Calculated properties

Fe3(PO4)(OH)6·3H2O [C2/m] was studied in r²SCAN+U+rVV10 (remark: the magnetic order is undecided), where its saturation magnetic polarisation J$_{s}$ equals 0.00 T and its energy gain of the FM state over the most stable alternative spin configuration equals -87 meV per magnetic atom. Within r²SCAN+U, CsPuCl$_{4}$ [P2$_{1}$/c, #14] is found to have a saturation magnetic polarisation J$_{s}$ of 0.28 T. Fe$_{7}$CoN$_{2}$ [Fm$\bar{3}$m, #225] was studied in r²SCAN, where its saturation magnetic polarisation J$_{s}$ equals 2.25 T and its spin polarization at the Fermi level equals -75 %. C$_{24}$H$_{24}$MnN$_{6}$O$_{8}$S$_{2}$ [P$\bar{1}$, #2] was studied in r²SCAN+rVV10, where its saturation magnetic polarisation J$_{s}$ equals 0.098 T. Within r²SCAN, K$_{2}$Pu(BO$_{3}$)$_{2}$ [R$\bar{3}$m, #166] is found to have a saturation magnetic polarisation J$_{s}$ of 0.30 T. CePu$_{2}$O$_{4}$ [Fd$\bar{3}$m, #227] was studied in r²SCAN+U, where its saturation magnetic polarisation J$_{s}$ equals 1.10 T and its spin polarization at the Fermi level equals 92 %. Within r²SCAN, Rh$_{5}$CuZn$_{4}$ [P4/mmm, #123] is found to have a saturation magnetic polarisation J$_{s}$ of 0.091 T and a spin polarization at the Fermi level of -37 %. Co3Pt [Pm-3m] was studied in r²SCAN, where its saturation magnetic polarisation J$_{s}$ equals 1.52 T and its spin polarization at the Fermi level equals -67 %. When Co3Pt (hexagonal, P63/mmc) is measured, the saturation magnetisation is 1.382 T. Within r²SCAN+U, Mn$_{2}$UPuO$_{8}$ [Cmmm, #65] is found to have a saturation magnetic polarisation J$_{s}$ of 0.92 T and a spin polarization at the Fermi level of 100 %. CsSrMnS$_{4}$ [P2$_{1}$/m, #11] was studied in r²SCAN+rVV10, where its saturation magnetic polarisation J$_{s}$ equals 0.12 T. SrCa$_{2}$Ni$_{9}$ [R$\bar{3}$m, #166] was studied in r²SCAN, where its saturation magnetic polarisation J$_{s}$ equals 0.21 T and its spin polarization at the Fermi level equals -56 %. GdPd3 [Pm-3m] was studied in r²SCAN (remark: the magnetic order is undecided), where its saturation magnetic polarisation J$_{s}$ equals 0.00 T, its magnitude of the spin polarisation of the Fermi-level density of states equals 0.00 % and its energy gain of the FM state over the most stable alternative spin configuration equals -1 meV per magnetic atom. In the lab, it shows a saturation moment per atom of 1.75 μB (cubic AuCu3 type, 1.8 K, isothermal magnetisation). Na$_{2}$CaPuCl$_{8}$ [P2/m, #10] was studied in r²SCAN+U, where its saturation magnetic polarisation J$_{s}$ equals 0.14 T. Within r²SCAN, K2NiF4-type Sr$_{2}$FeO$_{4}$ is found to have a saturation magnetic polarisation J$_{s}$ of 0.49 T and a spin polarization at the Fermi level of 35 %. C12H12Br2Cl2CuN2 [P-1] was studied in r²SCAN+rVV10, where its saturation magnetic polarisation J$_{s}$ equals 0.032 T. HfCo3P2 [C2/m] was studied in r²SCAN, where its saturation magnetic polarisation J$_{s}$ equals 0.13 T and its spin polarization at the Fermi level equals 30 %.